{"compound": "Cu₄Al", "space_group": "I4/m, #87", "method": "r²SCAN", "shear modulus of elasticity [GPa]": 49.2, "elastic modulus (E) [GPa]": 133, "transverse contraction ratio": 0.36, "ρ [g cm⁻³]": 7.83, "bulk modulus [GPa]": 154, "universal anisotropy index (5G_V/GR + KV/KR − 6)": 4.9}
{"compound": "MnSnTe2", "space_group": "R-3m", "method": "r2SCAN+rVV10", "shear modulus of elasticity [GPa]": 26.7, "elastic modulus (E) [GPa]": 68.0, "transverse contraction ratio": 0.28, "ρ [g cm⁻³]": 6.34, "bulk modulus [GPa]": 50.3, "universal anisotropy index (5G_V/GR + KV/KR − 6)": 0.86}
{"compound": "Zr5Si2Bi", "space_group": "I4/mcm", "method": "r²SCAN", "shear modulus of elasticity [GPa]": 71.1, "elastic modulus (E) [GPa]": 178, "transverse contraction ratio": 0.26, "ρ [g cm⁻³]": 7.25, "bulk modulus [GPa]": 120, "universal anisotropy index (5G_V/GR + KV/KR − 6)": 0.23}
{"compound": "Cs₂La₃Th₃Ge₅Se₇", "space_group": "P1, #1", "method": "GGA-PBEsol", "shear modulus of elasticity [GPa]": 16, "elastic modulus (E) [GPa]": 42}
{"compound": "MnSe₂O₅", "space_group": "C2/c, #15", "method": "r2SCAN+U", "shear modulus of elasticity [GPa]": 23.7, "elastic modulus (E) [GPa]": 60.3, "transverse contraction ratio": 0.27, "ρ [g cm⁻³]": 4.27, "bulk modulus [GPa]": 37.6, "universal anisotropy index (5G_V/GR + KV/KR − 6)": 1.8, "observed": "MnSe2O5 (ZnSe2O5 type, Pbcn): density = 4.2 g/cm³ (single crystal)"}
{"compound": "Na₃Hg₂", "space_group": "P4₂/mnm, #136", "method": "r²SCAN", "shear modulus of elasticity [GPa]": 8.7, "elastic modulus (E) [GPa]": 22.6, "transverse contraction ratio": 0.30, "ρ [g cm⁻³]": 5.68, "bulk modulus [GPa]": 18.7, "universal anisotropy index (5G_V/GR + KV/KR − 6)": 0.62, "observed": "density = 5.66 g/cm³ (Na3Hg2 type, X-ray density from lattice parameters)"}
{"compound": "Sr₂InGa₃", "space_group": "Cm, #8", "method": "r²SCAN", "shear modulus of elasticity [GPa]": 32.3, "elastic modulus (E) [GPa]": 78.1, "transverse contraction ratio": 0.21, "ρ [g cm⁻³]": 5.51, "bulk modulus [GPa]": 44.8, "universal anisotropy index (5G_V/GR + KV/KR − 6)": 0.25}
{"compound": "In4Hf9N6", "space_group": "P-3m1", "method": "r²SCAN", "shear modulus of elasticity [GPa]": 95, "elastic modulus (E) [GPa]": 240}
{"compound": "Mo₄CrSi₃", "space_group": "I4/mcm, #140", "method": "r²SCAN", "shear modulus of elasticity [GPa]": 131, "elastic modulus (E) [GPa]": 331, "transverse contraction ratio": 0.26, "ρ [g cm⁻³]": 7.80, "bulk modulus [GPa]": 232, "universal anisotropy index (5G_V/GR + KV/KR − 6)": 0.05}
{"compound": "NaBa₄Bi₃O₁₂", "space_group": "Im3̄m, #229", "method": "r²SCAN", "shear modulus of elasticity [GPa]": 61.9, "elastic modulus (E) [GPa]": 155, "transverse contraction ratio": 0.25, "ρ [g cm⁻³]": 7.37, "bulk modulus [GPa]": 103, "universal anisotropy index (5G_V/GR + KV/KR − 6)": 0.15}
{"compound": "hafnium carbodiimide", "space_group": "Fddd, #70", "method": "GGA-PBEsol", "shear modulus of elasticity [GPa]": 76, "elastic modulus (E) [GPa]": 197}
{"compound": "MnCo₇", "space_group": "Fm3̄m, #225", "method": "r²SCAN", "shear modulus of elasticity [GPa]": 68}
{"compound": "Nb₅Bi", "space_group": "Cmmm, #65", "method": "r²SCAN", "shear modulus of elasticity [GPa]": 36, "elastic modulus (E) [GPa]": 102}
{"compound": "Nb₆WIn", "space_group": "Pm3̄, #200", "method": "r²SCAN", "shear modulus of elasticity [GPa]": 74.8, "elastic modulus (E) [GPa]": 198, "transverse contraction ratio": 0.32, "ρ [g cm⁻³]": 9.81, "bulk modulus [GPa]": 186, "universal anisotropy index (5G_V/GR + KV/KR − 6)": 0.27}
{"compound": "WRu₃", "space_group": "P6̄m2, #187", "method": "r²SCAN", "shear modulus of elasticity [GPa]": 144, "elastic modulus (E) [GPa]": 377, "transverse contraction ratio": 0.31, "ρ [g cm⁻³]": 14.3, "bulk modulus [GPa]": 327, "universal anisotropy index (5G_V/GR + KV/KR − 6)": 0.15}
{"compound": "ThOs2P2", "space_group": "Pnma", "method": "r²SCAN", "shear modulus of elasticity [GPa]": 128, "elastic modulus (E) [GPa]": 322}
{"compound": "NbMn₂AlC₂", "space_group": "P6₃/mmc, #194", "method": "GGA-PBEsol", "shear modulus of elasticity [GPa]": 103, "elastic modulus (E) [GPa]": 265}
{"compound": "Na₃B₇O₁₂", "space_group": "P1̄, #2", "method": "r²SCAN", "shear modulus of elasticity [GPa]": 28.0, "elastic modulus (E) [GPa]": 68.2, "transverse contraction ratio": 0.22, "ρ [g cm⁻³]": 2.40, "bulk modulus [GPa]": 30.3, "universal anisotropy index (5G_V/GR + KV/KR − 6)": 3.5, "observed": "(Na2O)0.30(B2O3)0.70 (alloy, amorphous): density = 2.34 g/cm³ (annealed glass, batch composition, Archimedes in kerosene)"}
{"compound": "Nb2NiRh3", "space_group": "Cmmm", "method": "r²SCAN", "shear modulus of elasticity [GPa]": 88.1, "elastic modulus (E) [GPa]": 236, "transverse contraction ratio": 0.34, "ρ [g cm⁻³]": 10.6, "bulk modulus [GPa]": 246, "universal anisotropy index (5G_V/GR + KV/KR − 6)": 0.28}
{"compound": "TaNb₄Ga₃", "space_group": "I4/mcm, #140", "method": "r²SCAN", "shear modulus of elasticity [GPa]": 89.5, "elastic modulus (E) [GPa]": 230, "transverse contraction ratio": 0.29, "ρ [g cm⁻³]": 9.40, "bulk modulus [GPa]": 179, "universal anisotropy index (5G_V/GR + KV/KR − 6)": 0.56}
{"compound": "indium sulfide", "space_group": "Cmc2₁, #36", "method": "r2SCAN+rVV10", "shear modulus of elasticity [GPa]": 15.9, "elastic modulus (E) [GPa]": 42.1, "transverse contraction ratio": 0.33, "ρ [g cm⁻³]": 4.54, "bulk modulus [GPa]": 34.8, "universal anisotropy index (5G_V/GR + KV/KR − 6)": 5.6, "observed": "In2S3 (I41/amd): bulk modulus = 57 GPa (powder, 300 K, synchrotron X-ray diffraction in a diamond anvil cell); In2S3 (β, I41/amd): density = 4.63 g/cm³ (300 K)"}
{"compound": "La2NiCuGe2", "space_group": "P-6m2", "method": "r²SCAN", "shear modulus of elasticity [GPa]": 40.3, "elastic modulus (E) [GPa]": 105, "transverse contraction ratio": 0.30, "ρ [g cm⁻³]": 6.96, "bulk modulus [GPa]": 87.0, "universal anisotropy index (5G_V/GR + KV/KR − 6)": 0.08}
{"compound": "aluminum", "space_group": "P4₁32, #213", "method": "r²SCAN", "shear modulus of elasticity [GPa]": 20.5, "elastic modulus (E) [GPa]": 56.7, "transverse contraction ratio": 0.38, "ρ [g cm⁻³]": 2.72, "bulk modulus [GPa]": 80.7, "universal anisotropy index (5G_V/GR + KV/KR − 6)": 0.22, "observed": "Al (Fm-3m): shear modulus = 25 GPa, Young's modulus = 69 GPa (293 K), Poisson's ratio = 0.33 (>99.5% pure), bulk modulus = 76 GPa (polycrystal, average value); Al (fcc, Fm-3m): density = 2.697 g/cm³"}
{"compound": "Ti₅RhSb₃", "space_group": "P6₃/mcm, #193", "method": "GGA-PBEsol", "shear modulus of elasticity [GPa]": 51, "elastic modulus (E) [GPa]": 136}
{"compound": "Y3PtIn3Ge2", "space_group": "P-62m", "method": "r²SCAN", "shear modulus of elasticity [GPa]": 37.0, "elastic modulus (E) [GPa]": 96.7, "transverse contraction ratio": 0.31, "ρ [g cm⁻³]": 7.90, "bulk modulus [GPa]": 83.8, "universal anisotropy index (5G_V/GR + KV/KR − 6)": 1.3}
{"compound": "Sr2IrIn6", "space_group": "P-3m1", "method": "r²SCAN", "shear modulus of elasticity [GPa]": 19.0, "elastic modulus (E) [GPa]": 50.6, "transverse contraction ratio": 0.33, "ρ [g cm⁻³]": 7.54, "bulk modulus [GPa]": 49.3, "universal anisotropy index (5G_V/GR + KV/KR − 6)": 0.31}
{"compound": "ScHf4N4", "space_group": "I4/m", "method": "r²SCAN", "shear modulus of elasticity [GPa]": 139, "elastic modulus (E) [GPa]": 346, "transverse contraction ratio": 0.24, "ρ [g cm⁻³]": 11.7, "bulk modulus [GPa]": 221, "universal anisotropy index (5G_V/GR + KV/KR − 6)": 0.07}
{"compound": "MnP-type rhodium germanide", "method": "r²SCAN", "shear modulus of elasticity [GPa]": 63.8, "elastic modulus (E) [GPa]": 170, "transverse contraction ratio": 0.33, "ρ [g cm⁻³]": 9.65, "bulk modulus [GPa]": 157, "universal anisotropy index (5G_V/GR + KV/KR − 6)": 2.2, "observed": "density = 9.7 g/cm³ (orthorhombic)"}
{"compound": "BaInF5", "space_group": "C2/c", "method": "r²SCAN", "shear modulus of elasticity [GPa]": 16.3, "elastic modulus (E) [GPa]": 44.7, "transverse contraction ratio": 0.37, "ρ [g cm⁻³]": 4.15, "bulk modulus [GPa]": 56.8, "universal anisotropy index (5G_V/GR + KV/KR − 6)": 15}
{"compound": "SrMgGa4", "space_group": "P6/mmm", "method": "r²SCAN", "shear modulus of elasticity [GPa]": 16.3, "elastic modulus (E) [GPa]": 44.0, "transverse contraction ratio": 0.35, "ρ [g cm⁻³]": 5.12, "bulk modulus [GPa]": 49.4, "universal anisotropy index (5G_V/GR + KV/KR − 6)": 6.0}
{"compound": "Zr(AsO4)F", "space_group": "C2/m", "method": "r²SCAN", "shear modulus of elasticity [GPa]": 54.2, "elastic modulus (E) [GPa]": 142, "transverse contraction ratio": 0.31, "ρ [g cm⁻³]": 4.55, "bulk modulus [GPa]": 118, "universal anisotropy index (5G_V/GR + KV/KR − 6)": 1.5}
{"compound": "melilite-type Ca₂MgGe₂O₇", "method": "r²SCAN", "shear modulus of elasticity [GPa]": 19.4, "elastic modulus (E) [GPa]": 54.1, "transverse contraction ratio": 0.39, "ρ [g cm⁻³]": 3.67, "bulk modulus [GPa]": 85.4, "universal anisotropy index (5G_V/GR + KV/KR − 6)": 5.8}